C12H8O2N4 (space group C2/m, #12) by r²SCAN+rVV10 → mean atomic volume 9.3 A^3/atom; vs expt.: volume 9.90 Å³/atom (173 K, diffraction)